Calculated properties

Task: estimate the vdW-DF2 result for TlOH·H2O (Pc, no. 7).
Answer: mass density 5.07 g/cm3

Task: estimate the r²SCAN+rVV10 result for NaClF2 (R-3m).
Answer: E_form -1.78 eV atom⁻¹

Q: What does DFT-r2SCAN give for Li2PbSn2 (P4/mmm, no. 123)?
A: The mass density is 6.65 g/cm3, the signed distance to the hull of all other phases (positive above) is 32 meV/atom, the cohesive energy Ec is 2.73 eV atom⁻¹ and the DOS at the Fermi level is 0.37 per eV per atom.

Task: estimate the a learned potential, quasi-harmonic to first order, on a structure that the potential relaxed and DFT didn't result for ordered Sr0.5Ca0.5Tl3 (P4/mmm, no. 123).
Answer: average linear thermal expansion coefficient at room temperature (machine-learning potential) 29.5 ppm/°C, mean Grüneisen constant at room temperature using a machine-learned force field 2.43, (∂P/∂T)_V at room temperature from a machine-learned interatomic potential 3.58 MPa/K, MLIP-predicted coefficient of thermal expansion αa at room temperature 25.9 ppm/°C, coefficient of thermal expansion in the b direction at room temperature calculated with a machine learning interatomic potential 25.9 ppm/°C and αc (300 K, MLIP) 36.8 ppm/°C

Task: estimate the r²SCAN+rVV10 result for Li2HgSe2 (C2/m, no. 12).
Answer: εs 11.0

Task: estimate the DFT-HSE06 result for CuScSe2 (P3m1, no. 156).
Answer: computed E_gap 1.57 eV

Q: What does DFT-PBEsol give for K4ZnAs2 (R-3m, no. 166) ((0001) in-plane biaxial strain of +2%)?
A: The lowest optical phonon frequency at Γ (imaginary shown as negative) is 34.07 1/cm.

Task: estimate the DFT-r2SCAN result for Li2MnOS (Pmma, no. 51).
Answer: maximum spin polarization of the current over all directions 0.0 %, maximum altermagnetic spin splitting 0.00 eV, average AM spin splitting 0.000 eV and energy by which the lowest altermagnetic ordering is favored over its best non-AM competitor -1.2 meV per magnetic atom

Task: estimate the DFT-r2SCAN result for AlB3N4 (P-43m, no. 215) (remark: doubtful: it includes the strain energy of another functional's geometry).
Answer: mixing enthalpy with respect to F-43m BN and F-43m AlN 310.9 meV/atom

Q: What does PBE+D3(BJ) give for a two-dimensional (2D) nanosheet of VSnS4 (P2/m, no. 10) (2 ML)?
A: The E_vac − EF is 5.96 eV.

Q: What does r²SCAN, from the Fermi surface give for Ba2Ni3P3H (P4/mmm, no. 123)?
A: The ⟨ωp⟩ is 4.17 eV.

Task: estimate the DFT-r2SCAN result for beta-salt of tartar.
Answer: mass density 2.47 g/cm3 and cohesive energy Ec 4.89 eV atom⁻¹
In experiments on K2CO3 (monoclinic, P21/c), the density is 2.43 g/cm³ (given as specific gravity).

Q: What does rev-vdW-DF2 give for AlBN2 (Cm, no. 8)?
A: The G_Hill is 95.46 GPa, the E_Hill is 249.4 GPa, the Poisson's ratio νH in the Hill approximation is 0.307, the isotropic aggregate VP is 10.68 km s⁻¹ and the polycrystalline shear wave velocity is 5.638 km s⁻¹.

Q: What does DFT-r2SCAN give for ordered Ba0.5Ca0.5Bi (Imm2, no. 44)?
A: The mass density is 6.25 g/cm3, the signed distance to the hull of all other phases (positive above) is 96 meV/atom, the cohesive energy Ec is 3.10 eV atom⁻¹ and the DOS at the Fermi level is 0.16 per eV per atom.

Q: What does MACE-MPA-0 (machine-learned potential) give for Be (beryllium) (P63/mmc, no. 194)?
A: The lowest optical phonon frequency at Γ (imaginary shown as negative) is 476.1 1/cm.

Task: estimate the PET-OMAD-S (machine-learned potential) result for otavite (cadmium(II) carbonate) (R-3c, no. 167) (under uniaxial strain of -0.75% in the [0001] direction).
Answer: lattice thermal conductivity (κxx + κyy + κzz)/3 at room temperature 3.904 W m-1 K-1, 300 K lattice thermal conductivity (LTC) transverse to the c axis 3.964 W m-1 K-1, lattice thermal conductivity κL along c at room temperature 3.784 W m-1 K-1 and directionally averaged lattice thermal conductivity at room temperature without isotope scattering 3.943 W m-1 K-1

Task: estimate the PBE+D3(BJ) result for Li3As (trilithium arsenide) (P6/mmm, no. 191).
Answer: volume per atom 20.8 Å^3/atom
Experiment gives Li3As (P63/mmc) a volume of 16.27 Å³/atom (diffraction).

Q: What does DFT-PBE give for Na4H3F (Pm-3m, no. 221)?
A: The E_form is -0.90 eV atom⁻¹.

Task: estimate the DFT-r2SCAN result for Mn3Cr2O8 (P1, no. 1).
Answer: largest atomic magnetic moment 3.64 μ_B, net magnetization 0.46 T and min(E_non-FM) − EFM -47 meV per magnetic atom

Q: What does DFT-PBEsol give for CoAgAl3 (P3m1, no. 156) (remark: without LO-TO splitting)?
A: The top zone-centre optical mode is 373 1/cm.

Q: What does DFT-r2SCAN give for FeThS3 (Cmcm)?
A: The computed direct gap Eg^dir is 0.94 eV.

Q: What does DFT-PBE give for BaPtGa (Pnma, no. 62) (wavelength: 633, thickness: 10)?
A: The minimum ħω_p over polarizations is 2.58 eV, the reflectance (633 nm) is 56 %, the LSPR quality factor −ε′/ε″ (λ = 633 nm) is 0.25, the CIE L* is 77, the CIE a* is 1 and the color coordinate b* is 5.

Q: What does a learned potential, quasi-harmonic to first order, on a structure that the potential relaxed and DFT didn't give for Li6LaPd8Ga2 (I4/mmm, no. 139)?
A: The average linear thermal expansion coefficient at room temperature (machine-learning potential) is 18.3 ppm/°C, the mean Grüneisen constant at room temperature using a machine-learned force field is 1.88, the (∂P/∂T)_V at room temperature from a machine-learned interatomic potential is 4.70 MPa/K, the MLIP-predicted coefficient of thermal expansion αa at room temperature is 22.0 ppm/°C, the coefficient of thermal expansion in the b direction at room temperature calculated with a machine learning interatomic potential is 22.0 ppm/°C and the αc (300 K, MLIP) is 11.0 ppm/°C.

Task: estimate the DFT-PBE result for YBC (Cmcm, no. 63).
Answer: computed E_gap 0.00 eV

Q: What does DFT-HSE06 give for 2H-LiNbSe2?
A: The computed E_gap is 1.02 eV.

Q: What does HSEsol give for NaAgAl2S4 (Pc, no. 7)?
A: The E_form is -1.12 eV atom⁻¹.

Task: estimate the DFT-r2SCAN result for TiSi2O6 (I4/mmm, no. 139).
Answer: computed E_gap 4.65 eV

Task: estimate the r²SCAN+D3(BJ) result for hexagonal CdH2O2.
Answer: electron effective mass m* 0.33 m₀

Task: estimate the DFT-PBEsol result for L21 NbRu2Al (under an applied pressure of 6 GPa).
Answer: Poisson's ratio νH in the Hill approximation 0.291, isotropic aggregate VP 6.915 km s⁻¹, polycrystalline shear wave velocity 3.753 km s⁻¹ and Debye temperature ΘD from the average sound velocity 517.0 K

Q: What does DFT-r2SCAN give for Sr2GeO4 (strontium orthogermanate) (Fddd, no. 70)?
A: The E_form is -2.72 eV atom⁻¹.

Task: estimate the DFT-HSE06 result for MoO3 (molybdic anhydride) (P4/nmm, no. 129).
Answer: computed direct gap Eg^dir 0.82 eV
Experiment gives MoO3 (orthorhombic alpha-MoO3, Pnma) a smallest direct gap of 3.2 eV (nanostructure, diffuse reflectance spectroscopy).

Q: What does the study of a defect (r²SCAN+rVV10, against HSE06's band edges) give for H_i in LiYTe2 (R-3m, no. 166)?
A: The defect formation energy at mid-gap under the most favorable growth conditions is 1.78 eV.